Computed values

In experiments on LaTe (Fm-3m), the resistivity is 50 μΩ cm (NaCl type).
Q: What does PBEsol+SOC give for rock-salt lanthanum monotelluride [Fm-3m]?
A: The phonon-limited resistivity at 300 K is 24 μΩ cm.

Q: What does HSE06 hybrid DFT give for rhombohedral silver lanthanum selenide AgLaSe2 [R-3m]?
A: The computed band gap is 2.6 eV.

Task: estimate the DFT (PBEsol) result for tetragonal Mn2Zr2CSn2 [I4/mmm].
Answer: density of states within about 0.2 eV of the Fermi level 0.611 states/eV per atom, spin polarisation near the Fermi level 8.94 %, largest spin moment on one atom 2.702 μB, magnetocrystalline anisotropy per volume (positive for an easy axis) 0.550 MJ/m³ and orbital moment of the most magnetic element 0.040 μB

Task: estimate the r2SCAN meta-GGA result for CaPdGa2Ge [Imm2].
Answer: colour CIELAB (L*) 77, colour CIELAB (a*) -3, colour CIELAB (b*) -1 and colour CIELAB (C*) 3

Measurements on LiZnN (F-43m) find a band gap of 1.98 eV (photoacoustic spectroscopy).
Q: What does HSE06@PBE give for Nowotny–Juza lithium zinc nitride?
A: The computed band gap is 1.9 eV.

Q: What does evGW@r2SCAN give for K2NiF4-type barium orthostannate?
A: The computed smallest direct gap is 5.505 eV.

In the lab, unstrained Mo3Te4 (hR15, R-3) shows a band gap of 0 eV (a metal, no gap).
Task: estimate the rev-vdW-DF2 result for Chevrel-phase Mo3Te4 (ε_[0001] = +2%, uniaxial).
Answer: computed band gap 0.0 eV

Q: What does DFT (PBEsol) give for hexagonal Ti-Rh-Al-Sn compound Ti3RhAl3Sn2 [P-62m] (remark: doubtful)?
A: The resistivity from phonons at 300 K (in the basal plane) is 193.4 μΩ cm, the resistivity from phonons at 300 K (along c) is 359.7 μΩ cm, the electron-phonon coupling constant λ is 1.782 and the electrons' mean free path at 300 K is 1.019 nm.

Q: What does r2SCAN+SOC give for CsZnInCl6 [P312]?
A: The computed smallest direct gap is 4.367 eV.

Q: What does r2SCAN+U give for triclinic rubidium copper plutonium oxide Rb2CuPu3O12 [P-1]?
A: The quadrupole coupling size (Cu) is 71.4 MHz and the highest NQR line (Cu) is 35.7 MHz.

Task: estimate the r2SCAN meta-GGA result for orthorhombic Au-In-Sn compound Au3InSn [Pmmn].
Answer: elastic constant (C11) 79.5 GPa, elastic constant (C12) 76.9 GPa, elastic constant (C13) 76.5 GPa, elastic constant (C22) 167 GPa, elastic constant (C23) 83.7 GPa and elastic constant (C33) 109 GPa

Q: What does r2SCAN meta-GGA give for hexagonal calcium nickel hydride CaNi2H6 [P6/mmm]?
A: The unscreened plasma energy of free electrons is 3.49 eV, the plasmonic quality −ε1/ε2 at 633 nm is 0.02, the sunlight absorbed by an opaque piece is 62 %, the daylight through a 10 nm film is 73 % and the width of hyperbolic range is 0.00 eV.